As2CaCd2 (P-3m1, No. 164) by r2SCAN => volume 24 Å³/atom; vs observed: volume = 23.99 Å³/atom (diffraction)
MgSSeZn (R3m, No. 160) by r2SCAN+rVV10 => calculated smallest direct gap 2.262 eV
Cs3P2 (R-3m, No. 166) by the learned potential PET-MAD, at its own relaxed structure and not DFT's => volume, as a learned potential alone relaxes it 52.62 Å³ per atom, formation energy, as a learned potential alone relaxes it -0.372 eV per atom, energy above rivals, as a learned potential alone relaxes it 114 meV per atom
Hf2VB6 (R-3m) by PET-OMAD-S (machine-learned potential) => volume 9 Å³/atom
V3Re4Si (Im-3m) by linear response in PBEsol => electron-phonon coupling λ 0.30
BeZnSe2 (P3m1) by PBEsol on HSE06 bands+SOC => electron mobility at 300 K (mean over directions) 113.6 cm²/(V s), electron mobility at 300 K (in the basal plane) 113.8 cm²/(V s), electron mobility at 300 K (along c) 113.2 cm²/(V s), hole mobility at 300 K (mean over directions) 123.7 cm²/(V s), hole mobility at 300 K (in the basal plane) 154.8 cm²/(V s), hole mobility at 300 K (along c) 61.57 cm²/(V s)
Rh7Sb6U4 (Im-3m, No. 229) by PBE => density 11.56 g/cm³, energy above competing phases 103 meV/atom, cohesive energy 5.22 eV/atom, states at Fermi level 1.32 per eV per atom
HfS2Se (Pm, No. 6) by r2SCAN+D4 => holes' least distance to the next band, among the states near their edge 0.33 eV, hole mass in the lightest direction 0.60 mₑ, holes' distance to the next band at their edge 0.33 eV, mean electron mass within the layers 0.19 mₑ
AgO8P2Tl5 (P1, No. 1) by G₀W₀@r2SCAN (with r2SCAN's spin-orbit coupling added) => calculated least direct gap by G0W0 with spin-orbit coupling 3.61 eV, calculated excess of the least direct gap over the band gap by G0W0 with spin-orbit coupling 0.48 eV
CaGaHSi (P3m1, No. 156) by r2SCAN+rVV10 => energy of formation -0.5 eV/atom
MnRbS2 (C2/c, No. 15) by r2SCAN+rVV10, averaged at 300 K => mean hole mass 3.24 mₑ
RhRuTc6 (P-6m2, No. 187) by PBEsol => phonon-limited resistivity at 300 K 17 μΩ cm
Ra2Ag2Pb (Immm) by r2SCAN+rVV10 => net moment 0.0 μB/atom
La5ScAl2 (Amm2) by PBEsol => volume 28 Å³/atom
tetragonal double perovskite Ba2O6TaY by r2SCANh => net moment 0.0 μB/atom
ZnCH2F4 (F-43m, No. 216) by r2SCAN => calculated least direct gap 5.28 eV